Formula  Space group  System  Method  Remark  Result  observed
Ni(111) coating on LaGaO3(120) (orthorhombic perovskite type)  -  -  r2SCAN+rVV10  the interface didn't stay intact  interfacial distance 1.33 Å  -
C2H16Ga9N  P21  -  PET-OMat-S+D3(BJ) (machine-learned potential)  without LO-TO splitting  highest-frequency Γ mode without LO–TO splitting 3023 cm⁻¹  -
trigonal Nb1 Ni2 Ti1 Zn2  P-3m1  [1-100] axis strained uniaxially by -1%  DFT-r2SCAN  -  frequency of the lowest Γ-point optical mode (negative values denote imaginary frequencies) 103.5 cm⁻¹  -
orthorhombic Mo2 O11 P2  Pnma  substitutional antimony on the molybdenum site, 4c lattice site at (-0.0, 0.25, 0.22) in reduced coordinates  r2SCAN with HSE06 band edges  -  0–0 transition energy for hole capture starting from charge state -1 2.77 eV; reorganisation energy λ for hole capture by a centre of charge -1 1.16 eV; ⟨ħω⟩ (h⁺ capture, initial q = -1) 73 meV; lower-bound estimate of the Huang–Rhys parameter S for hole trapping in charge state -1 15.9; classical hole capture barrier from the configuration coordinate diagram (initial charge -1) 0.55 eV; luminescence band maximum for radiative capture of a hole by the defect with charge -1 1.61 eV  -
Sr7Ir4O19  P-1  -  DFT-r2SCAN  -  Pugh's ratio B/G 1.91; P-wave velocity V_P 5.08 km/s; transverse elastic wave velocity v_t 2.82 km/s; mean acoustic wave velocity 3.14 km/s; Θ_D 397 K; minimum lattice thermal conductivity κ_min 1.1 W/mK  -
crystalline W3ScN4 electrode on ZrO2, with 7 O/nm² at the interface  -  -  DFT-r2SCAN  a learned potential made the glass; this method failed its lab check  gate electrode EWF 4.615 eV  -
t-AlF3  -  hydrogen interstitial  r2SCAN with HSE06 band edges  -  0–0 transition energy for hole capture starting from charge state -1 6.58 eV; reorganisation energy λ for hole capture by a centre of charge -1 3.79 eV; ⟨ħω⟩ (h⁺ capture, initial q = -1) 60 meV; lower-bound estimate of the Huang–Rhys parameter S for hole trapping in charge state -1 63.6; classical hole capture barrier from the configuration coordinate diagram (initial charge -1) 0.51 eV; luminescence band maximum for radiative capture of a hole by the defect with charge -1 2.79 eV  -
orthorhombic O4 Zn2 Zr1  Pbam  -  SevenNet-l3i5 (machine-learned potential)  -  frequency of the lowest Γ-point optical mode (negative values denote imaginary frequencies) 56.36 cm⁻¹  -
tetragonal Ca1 Cu2 P2  P4/nmm  (100)-oriented surface, 4.0 Å thick film  DFT-r2SCAN  -  E_surf 0.79 J/m2  -
orthorhombic Hf1 Nb5  Cmmm  -  DFT-r2SCAN  -  smallest niobium–niobium separation d_min 2.78 Å; nearest-neighbour Hf–Nb distance 2.92 Å  -
rhombohedral Hf3 N8 Sc4 Ta1  R-3m  -  DFT-r2SCAN  -  N(E_F) with SOC 0.25 per eV per atom; cohesive energy E_c including the spin-orbit interaction 7.00 eV per atom  -
Ti13Mo13SiC25  R3  -  DFT-r2SCAN  -  a-axis lattice constant 10.93 Å; c 15.82 Å  -
monoclinic F1 O2 Sb1  Cc  holes  HSE06 + spin-orbit coupling  The holes are so heavy that they may hop rather than move in bands, which the calculation assumes  thermoelectric power at 900 K and a carrier density of 1e+18 cm⁻³ 909 uV/K; thermoelectric power at 900 K and a carrier density of 1e+19 cm⁻³ 711 uV/K; thermoelectric power at 900 K and a carrier density of 1e+20 cm⁻³ 512 uV/K; thermoelectric power at 900 K and a carrier density of 1e+21 cm⁻³ 314 uV/K  -
hexagonal C1 F1 O3 Rb1 Sr1  P-6m2  -  DFT-r2SCAN  -  mean atomic volume 16.7 A^3/atom  volume 16.65 Å³/atom (293 K, diffraction)
K3SiF7  P4/mbm  -  DFT-r2SCAN  -  electric field gradient V_zz at Si 0.28 ×10²¹ V/m²; EFG asymmetry parameter η at the Si site 0.81  -
tetragonal Pt6 V1 Y1  P4/mmm  -  DFT-r2SCAN  -  bulk modulus 214 GPa  -